Simulation summary

Formula; Space group; Case; Functional; Remark; Result; measured
orthorhombic Hf₂PbSrO₆; #51; Pmma order with 33% unlike pairs; LDA; doubtful: it includes the strain energy of another functional's geometry; formation energy -3.44 eV per atom; -
BiSn3Te4; R-3m; -; r²SCAN+rVV10; -; "nearest neighbours (Sn–Te) 3.15 Å; nearest neighbours (Bi–Te) 3.18 Å"; -
monoclinic Bi₂Ba₄O₉; #14; -; HSE; -; calculated band gap 1.63 eV; -
tetragonal Bi₂InZn₂; #139; -; r²SCAN+rVV10; -; formation energy 0.10 eV per atom; -
tetragonal CdBiO₂Br; #107; -; r²SCAN+rVV10; -; "density 7.68 g/cm³; energy above competing phases 45 meV/atom; cohesive energy 3.48 eV/atom"; -
monoclinic ScVO₄ (scandium orthovanadate); #14; -; r²SCAN; -; "quadrupole coupling size (V) 10.2 MHz; highest NQR line (V) 2.07 MHz"; -
Sc₂Sr₃Ge₃O₁₂ garnet; -; -; Boltzmann equation in r²SCAN; -; mean width of the phonons, as a share of their frequency, at 300 K by the Boltzmann equation in r2SCAN 1.27 %; -
orthorhombic NiTa₂; #69; -; vdW-DF3-opt1; -; volume 15.2 Å³ per atom; NiTa2 (I4/mcm): volume = 15.55 Å³/atom (diffraction)
Sb on Ge(110); -; -; r²SCAN with HSE06 band edges; -; "electron barrier 0.51 eV; hole barrier 0.14 eV"; -
orthorhombic VMg₂Se₄F; #58; -; r²SCAN+rVV10; -; calculated least direct gap 0.67 eV; -
rhombohedral Mg₃GeTe₄; #166; -; r²SCAN+rVV10; -; bulk modulus 53 GPa; -
monoclinic CsB₇O₁₂H₂; #15; -; r²SCAN; -; "electrons per atom (filled shells, Cs 5p) 6.0; band centre from the valence band top (filled shells, Cs 5p) -4.84 eV; electrons per atom (filled shells, H 1s) 0.4; band centre from the valence band top (filled shells, H 1s) -6.22 eV; electrons per atom (filled shells, B 2p) 1.1; band centre from the valence band top (filled shells, B 2p) -4.67 eV"; -
wulfenite (lead(II) molybdate); #88; -; HSE; -; calculated band gap 3.74 eV; -
TiAs2O7; C2/c; Al on Ti's site; r²SCAN with HSE06 band edges; further charges may be stable; "transition level above valence band (0/-1) 1.23 eV; transition level below conduction band (0/-1) 3.35 eV"; -
Ba2InGaO5; Imma; Si on Ga's site, in the growth that favours it most; r²SCAN with HSE06 band edges; -; "formation energy with Fermi level at valence band top (charge +1) -1.44 eV; formation energy with Fermi level at valence band top (charge 0) 1.45 eV"; -
crystalline HfNbN₂/a-Al₂O₃ interface; -; -; r²SCAN with HSE06 band edges; "a learned potential made the glass; doubtful"; hole barrier 3.314 eV; -
tetragonal Sn₇Co₂Ca; #139; -; MS-B86bl; doubtful: it includes the strain energy of another functional's geometry; formation energy -0.20 eV per atom; -
triclinic C₆H₁₂CaO₁₄P₂; #2; n-type carriers; r²SCAN with spin–orbit coupling; -; "Seebeck coefficient at 600 K (doping 1e+18 per cm³) -709 μV/K; Seebeck coefficient at 600 K (doping 1e+19 per cm³) -511 μV/K; Seebeck coefficient at 600 K (doping 1e+20 per cm³) -312 μV/K; Seebeck coefficient at 600 K (doping 1e+21 per cm³) -111 μV/K"; -
La4IrAsSe2; P2/m; -; r²SCAN+rVV10; -; "mean Bader basin volume (La) 22.8 Å³; mean Bader basin volume (Ir) 34.0 Å³; mean Bader basin volume (As) 34.1 Å³; mean Bader basin volume (Se) 34.3 Å³"; -
gamma''-Ni₃Nb; -; -; r²SCAN+SOC; -; "density of states within about 0.2 eV of the Fermi level 0.398 states/eV per atom; mean Fermi velocity 4.187 10⁵ m/s"; -
monoclinic Cu₃CsS₂; #12; on the lattice of TlCu3S2; PET-OMat-S (machine-learned potential); -; lowest optical phonon at the zone centre (negative if imaginary) 44.95 cm⁻¹; -
TaTe4; P4/mcc; +1.6% uniaxial strain along [001]; r²SCAN; -; mean transverse strain -0.148 %; -
orthorhombic ZnSr₂P₂; #72; V_P center, in the growth that favours it most; r²SCAN+rVV10 with HSE06 band edges; further charges may be stable; formation energy with Fermi level in mid gap 0.97 eV; -
tetragonal W₇Ta; #123; Nᵢ center; r²SCAN; -; "binding energy of one added N atom -0.21 eV; volume that one added N atom takes up 9.1 Å³; change of the cell's net moment with one N atom added 0.00 μB"; -
SrZnCr2O8; R-3; -; HSE; -; "calculated least direct gap 4.09 eV; calculated band gap with spin-orbit coupling 4.05 eV"; -
orthorhombic AgPS; #62; Se_S center, in the growth that favours it most; r²SCAN with HSE06 band edges; -; formation energy with Fermi level in mid gap 0.15 eV; -
tetragonal InCuY₂; #123; -; r²SCAN; -; "plasma frequency 3.97 eV; rms Fermi velocity 4.86 ×10⁵ m/s; resistivity times mean free path 15.7 ×10⁻¹⁶ Ω m²; lowest plasma frequency 3.77 eV; highest plasma frequency 4.07 eV; resistivity times mean free path along best axis 15.0 ×10⁻¹⁶ Ω m²"; -
In4Sb2S9; P-3c1; -; r²SCAN; -; bulk modulus 76 GPa; -
triclinic AsTeSe₂; #1; n-type carriers; r²SCAN with spin–orbit coupling; The undoped crystal's own electrons and holes change the coefficient by 10 μV/K or more up to 10¹⁸ per cm³ at 900 K, and the second set's often at heavier doping and lower temperature too. Those values hang on the gap, and on giving electrons and holes the same relaxation time. r2SCAN usually makes a gap too narrow. HSE06 gives these bands a gap of 1.35 eV; "Seebeck coefficient at 900 K (doping 1e+18 per cm³) -522 μV/K; Seebeck coefficient at 900 K (doping 1e+19 per cm³) -492 μV/K; Seebeck coefficient at 900 K (doping 1e+20 per cm³) -300 μV/K; Seebeck coefficient at 900 K (doping 1e+21 per cm³) -130 μV/K"; -
Mg5Au; Cmmm; -; r²SCAN; -; "width of hyperbolic range 0.00 eV; mean interband ε2 from 800 to 2500 nm 50"; -
tetragonal Li₂O (lithia); #136; +1.5% uniaxial strain along [100]; vdW-DF-C09; -; volume 9.8 Å³ per atom; unstrained Li2O (Fm-3m): volume = 8.23 Å³/atom (diffraction)
tetragonal Zn₂Pt₄HfMg; #123; -; r²SCAN; -; "field gradient Vzz (Mg) 0.43 ×10²¹ V/m²; field gradient's asymmetry (Mg) 0.00; quadrupole coupling size (Mg) 2.05 MHz; highest NQR line (Mg) 0.614 MHz; field gradient's asymmetry (Hf) 0.00"; -